{"compound": "TlGeIrO6", "space_group": "P-31c, #163", "method": "r²SCAN", "splitting between the top valence band and the next same-spin band [eV]": 0.30}
{"compound": "FrTi3F9", "space_group": "C2/m", "method": "r2SCAN+U", "average Bader charge of Fr [e]": 0.96, "average Bader charge of Ti [e]": 2.07, "average Bader charge of F [e]": -0.80}
{"compound": "Y2MoCrC3", "space_group": "Cm, #8", "method": "r²SCAN", "molybdenum electric field gradient (Vzz) [×10²¹ V/m²]": -3.77, "ηQ(Mo)": 0.35, "magnitude of the Mo quadrupole coupling constant [MHz]": 2.00, "highest zero-field quadrupole resonance frequency of the Mo nuclei [MHz]": 0.587, "chromium electric field gradient (Vzz) [×10²¹ V/m²]": -1.31, "ηQ(Cr)": 0.61}
{"compound": "AgCd2AlTe4", "space_group": "I-42m, #121", "method": "an optimally tuned hybrid (PBE-based)", "tuned short-range exact-exchange admixture [%]": 35.1, "Wannier function spread (tuning orbital) [Å²]": 3.38}
{"compound": "w-AlN", "system": "B_Al–N_i center", "method": "HSE", "remark": "the host may rearrange around B_Al–N_i(-3); B_Al–N_i(-3) may not be converged", "(-/3-) thermodynamic transition level above the valence band edge [eV]": 5.11, "(-/3-) thermodynamic transition level below the conduction band edge [eV]": 0.49}
{"compound": "Hf3Zr3NiSn2", "space_group": "P-62m, #189", "method": "r²SCAN", "bulk modulus B [GPa]": 122}
{"compound": "TlAs3O8", "space_group": "P-3, #147", "method": "r²SCAN", "thallium electric field gradient (Vzz) [×10²¹ V/m²]": 8.54, "ηQ(Tl)": 0.00}
{"compound": "Hf2Au6Ga", "space_group": "C2/m, #12", "method": "r²SCAN", "unscreened Drude ħω_p [eV]": 3.97, "minimum unscreened ħω_p over polarizations [eV]": 3.12, "lowest plasmon energy ħω_pl [eV]": 11.96, "solar absorptance of an opaque sample [%]": 44, "light transmittance τv of a 10 nm layer [%]": 23, "hyperbolic bandwidth [eV]": 0.00}
{"compound": "(NH4)2NaAlF6", "space_group": "Fm-3m, #225", "method": "r²SCAN", "mean Na Bader volume [Å^3]": 8.7, "mean Al Bader volume [Å^3]": 3.0, "mean N Bader volume [Å^3]": 14.5, "mean H Bader volume [Å^3]": 2.1, "mean F Bader volume [Å^3]": 14.8}
{"compound": "Co8Al", "space_group": "I4/mmm, #139", "method": "r²SCAN", "D_calc [g cm⁻³]": 8.30, "cohesion energy [eV/atom]": 4.67, "total density of states (TDOS) at EF [per eV per atom]": 0.57}
{"compound": "Ta2V3Mn", "space_group": "P63/mmc, #194", "method": "r²SCAN", "calculated energy gap including spin-orbit interaction [eV]": 0.00}
{"compound": "Ca4Ga6O12(O2)", "space_group": "Fmm2, #42", "system": "(011) facet", "method": "r²SCAN", "surface energy [J m⁻²]": 1.14}
{"compound": "C8H8N2O2", "space_group": "P-1", "method": "r2SCAN+rVV10", "average Bader charge of C [e]": 0.07, "average Bader charge of H [e]": 0.07, "average Bader charge of O [e]": -0.53, "average Bader charge of N [e]": -0.04}
{"compound": "Ni7Co", "space_group": "R-3m, #166", "method": "SevenNet-0 (machine-learned potential)", "lowest Γ-point phonon frequency excluding acoustic modes (imaginary reported as negative) [1/cm]": 99.53}
{"compound": "SrCaNF", "space_group": "R3m, #160", "method": "r²SCAN", "Frohlich constant for electrons": 1.88, "electron polaron stabilization energy [meV]": 95, "electron-polaron mass m_pol [m_e]": 0.57, "valence-band Fröhlich constant": 8.20, "effective longitudinal optical phonon frequency [meV]": 49}
{"compound": "monoclinic Ga2O3", "system": "Mg_Ga–S_O center", "method": "HSE", "(3+/+) thermodynamic transition level above the valence band edge [eV]": 1.74, "(3+/+) thermodynamic transition level below the conduction band edge [eV]": 2.45, "(+/-) thermodynamic transition level above the valence band edge [eV]": 2.04, "(+/-) thermodynamic transition level below the conduction band edge [eV]": 2.15}
{"compound": "Zr3Ti2Ge3", "space_group": "P63/mcm, #193", "method": "r²SCAN", "mean Zr Bader volume [Å^3]": 17.1, "mean Ti Bader volume [Å^3]": 11.7, "mean Ge Bader volume [Å^3]": 23.5}
{"compound": "YbNiIn4", "space_group": "Cmcm", "method": "r²SCAN", "density of states at the Fermi energy including spin-orbit interaction [per eV per atom]": 0.82}
{"compound": "CaLa2Cu2O6", "space_group": "I4/mmm", "method": "r²SCAN", "G-modulus [GPa]": 74.8, "modulus of elasticity [GPa]": 192, "transverse contraction ratio": 0.28, "D_calc [g cm⁻³]": 6.40, "bulk modulus (K) [GPa]": 147, "universal anisotropy": 0.41}
{"compound": "YBO3", "space_group": "P21, #4", "method": "r²SCAN", "formation energy per atom [eV/atom]": -3.27}
{"compound": "ordered Ba1.5Ca0.5SnO3", "space_group": "P-3m1, #164", "method": "r²SCAN", "energy separation ΔE to the next valence band [eV]": 1.00}
{"compound": "NbCrPt6", "space_group": "P4/mmm", "method": "r²SCAN", "bulk modulus B [GPa]": 248}
{"compound": "ZnAs2", "space_group": "P43212, #96", "system": "point defect Se_As, 8b site (0.0, 0.98, 0.87)", "method": "r2SCAN with HSE06 band edges", "(+/0) thermodynamic transition level above the valence band edge [eV]": 1.19, "(+/0) thermodynamic transition level below the conduction band edge [eV]": 0.54}
{"compound": "NbS2H", "space_group": "R3m, #160", "system": "freestanding sheet, number of layers: 1", "method": "r²SCAN", "remark": "doubtful: it includes the strain energy of another functional's geometry", "formation energy per atom [eV/atom]": -0.98}
{"compound": "interfacial Si_Ga in NiAl(001)/GaAs(001)", "system": "1.56×10¹⁴ atoms/cm²", "method": "r²SCAN", "remark": "a lone dopant may differ; an idealized interface; this method failed its lab check on Si and Ge", "ΔΦBn (doped − undoped) [eV]": -0.40}
{"compound": "Fe3Ge", "space_group": "Pm-3m, #221", "experiment": "net moment = 1.65 μB/atom (by magnetisation measurements)", "method": "r²SCAN", "magnetic moment per atom [μ_B/atom]": 1.95}
{"compound": "GdAg3Br6", "space_group": "C2", "method": "r2SCAN+rVV10 shifted to the HSE06 gap", "long-wavelength refractive index": 2.01, "ion-clamped dielectric constant": 4.06, "RI at 589 nm": 2.07, "long-wavelength birefringence": 0.015, "birefringence value (Δn) at λ = 589 nm": 0.018, "constringence": 26}
{"compound": "ordered InGaTe1.5Se1.5", "space_group": "Cm, #8", "method": "rVV10", "isotropic shear modulus μ (Hill approximation) [GPa]": 12.65, "Young's modulus E in the Hill approximation [GPa]": 33.40, "maximum zone-centre vibrational frequency of the computational cell [1/cm]": 230.3, "mixing enthalpy with respect to Cmc21 InGaSe3 and Cmc21 InGaTe3 [meV/atom]": 23.42, "polycrystalline Poisson's ratio ν (Hill average)": 0.320}
{"compound": "LaCuSe2", "space_group": "P3m1, #156", "method": "r2SCAN+rVV10", "electron band mass [m_e]": 1.10}
{"compound": "Cs2FeBr4", "space_group": "P-1, #2", "method": "r2SCAN+U+rVV10 shifted to the HSE06 gap", "long-wavelength refractive index": 1.73, "ion-clamped dielectric constant": 3.00, "RI at 589 nm": 1.77, "long-wavelength birefringence": 0.013, "birefringence value (Δn) at λ = 589 nm": 0.014, "constringence": 31}
{"compound": "TiNiCu", "space_group": "Pnma, #62", "method": "r²SCAN", "density of states at the Fermi level [per eV per atom]": 0.40}
{"compound": "V4ZnGaN2", "space_group": "P-6m2, #187", "method": "r²SCAN", "plasma energy ħω_p [eV]": 2.52, "vF,rms [×10⁵ m/s]": 2.42, "λ × ρ0 [×10⁻¹⁶ Ω m²]": 20.1, "min. plasma freq. [eV]": 1.12, "ħω_p (max) [eV]": 2.98, "product of bulk resistivity and mean free path (ρ0λ) along the optimal axis [×10⁻¹⁶ Ω m²]": 14.6}